DFT results

[DFT (r2SCAN)] LiPb2IO6 [C2/m]: calculated electronic band gap = 3.2 eV
[DFT (r2SCAN)] rhombohedral BeCd₃TeS₃ [No. 160]: formation enthalpy = -0.8 eV per atom
[r2SCAN+U] orthorhombic GdMnGe₂O₇ [No. 67], temperature: 600 K: lattice contribution to the thermal conductivity parallel to a = 3.2 W/m-K, lattice thermal conductivity along [010] = 3.2 W/m-K, phonon thermal conductivity parallel to c = 4.2 W/m-K
[DFT (r2SCAN)] cubic Co₂₁B₆Sb₂ [No. 225]: shortest Co–B bond length = 2.06 Å, nearest-neighbour spacing d(Co–Co) = 2.39 Å, shortest Co–Sb bond length = 2.43 Å
[DFT (r2SCAN)] Co8N [Fm-3m]: ε″(633 nm) = 25
[r2SCAN+SOC] monoclinic Tl₃BSe₃ [No. 11] (remark: The undoped crystal's own electrons and holes change the coefficient by 10 μV/K or more up to 10¹⁸ per cm³ at 900 K, and the second set's often at heavier doping and lower temperature too. Those values hang on the gap, and on giving electrons and holes the same relaxation time. r2SCAN usually makes a gap too narrow. HSE06 gives these bands a gap of 1.10 eV): intrinsic electron or hole concentration at 600 K = 8.6e+15 cm⁻³, intrinsic electron or hole concentration at 900 K = 3.6e+17 cm⁻³
[DFT (r2SCAN)] Ru2Nb2C3 [C2/m], +2% biaxial strain in the (010) plane: longest C bond length in the first coordination shell = 2.270 Å, (010) out-of-plane strain = -1.501 %
[r2SCAN+U] monoclinic LiBaCrF₆ [No. 14]: magnitude of e²qQ/h at the Ba site = 50.6 MHz, highest ν_NQR(Ba) = 28.1 MHz, V_zz(Cr) = -1.30 ×10²¹ V/m², EFG asymmetry (Cr) = 0.79, magnitude of e²qQ/h at the Cr site = 4.71 MHz, highest ν_NQR(Cr) = 2.59 MHz
[r2SCAN+rVV10] LiAlBr4 [P-42c]: E_above_hull = 7 meV/atom, E_coh = 3.31 eV per atom, crystal density = 3.28 g/cm³
[DFT (r2SCAN)] rhombohedral Ti₃Nb₃Au₂ [No. 155]: Bader partial charge averaged over Ti sites = 1.13 e, Bader partial charge averaged over Nb sites = 0.27 e, Bader partial charge averaged over Au sites = -2.10 e
[DFT (r2SCAN)] hexagonal WMoMn₂P₄ [No. 187]: mean interband ε″ (800–2500 nm) = 31
[DFT (r2SCAN)] aeschynite-type calcium metaniobate, (010) slab: surface energy γ = 0.9 J/m²
[DFT (r2SCAN)] trigonal Fe₃Ti₂Si [No. 164]: formation enthalpy = -0.4 eV per atom; vs experiment: Fe3Ti2Si (alloy, P63/mmc): formation enthalpy = -0.5794 eV/atom (isoperibolic calorimetry)
[DFT (r2SCAN)] chalcopyrite magnesium silicon phosphide, [100]–[001] shear strain: +2.25%: calculated minimum direct energy gap = 1.585 eV; vs experiment: unstrained MgSiP2 (chalcopyrite, I-42d): band gap = 2.34 eV (UV-vis-NIR transmittance)
[r2SCAN+rVV10] tetradymite-type Sb₂Te₂Se (remark: may be too low, without LO-TO splitting): maximum phonon frequency = 186 cm⁻¹
[DFT (PBEsol)] ScZrN [P-6m2]: lowest q = 0 optical phonon frequency ν_opt (minus sign if imaginary) = 45.45 cm⁻¹